First-principles data

RhBa₂O₃F (P4/nmm, no. 129) was studied in r2SCAN, where its bulk over shear modulus equals 2.26, its longitudinal sound speed equals 4.85 km/s, its transverse sound speed equals 2.56 km/s, its mean sound speed equals 2.86 km/s, its Debye temperature equals 337 K and its minimum lattice thermal conductivity equals 0.87 W/(m K).

Within r2SCAN, SnMg₂O₄ (Pbam, no. 55) (for T = 300 K) is found to have a frequency below which heat is carried (50%) of 93 cm-1 and a frequency below which heat is carried (90%) of 285 cm-1.

CrScK₂S₄ (P2/m, no. 10) was studied in r2SCAN, where its distance to the next valence band of its spin equals 0.00 eV.

Within PBE0, the vacancy–Ca complex (Va_Y–Ca_Y) in cubic Y₂O₃ (Ia3̄, no. 206) (remark: the host may rearrange around Ca_Y–v_Y(-1)) is found to have a binding energy (positive if they attract) (Ca_Y(-1) + v_Y(0) → Ca_Y–v_Y(-1)) of 0.35 eV.

InTaTi₄ (C2/m, no. 12) was studied in r2SCAN, where its electrons per atom (filled shells, Ti 3d) equals 2.9, its band centre from the Fermi level (filled shells, Ti 3d) equals -1.11 eV, its electrons per atom (filled shells, Ta 5d) equals 4.2, its band centre from the Fermi level (filled shells, Ta 5d) equals -1.49 eV, its electrons per atom (filled shells, In 5s) equals 1.2 and its band centre from the Fermi level (filled shells, In 5s) equals -6.19 eV.

LaSeF (R3̄m, no. 166) was studied in LC-ωPBE, where its computed band gap equals 7.94 eV. In the lab, LaSeF (P4/nmm) shows a band gap of 2.3 eV (powder, diffuse reflectance).

PdNi₂Sb (Pmmn, no. 59) was studied in r2SCAN, where its interband ε2 (0.5 eV) equals 39, its interband ε2 (0.75 eV) equals 24, its interband ε2 (1 eV) equals 20, its interband ε2 (1.25 eV) equals 17, its interband ε2 (1.5 eV) equals 15 and its interband ε2 (2 eV) equals 15.

Within PBEsol, GaTi₂C (R3̄m, no. 166) is found to have a bulk modulus of 148 GPa.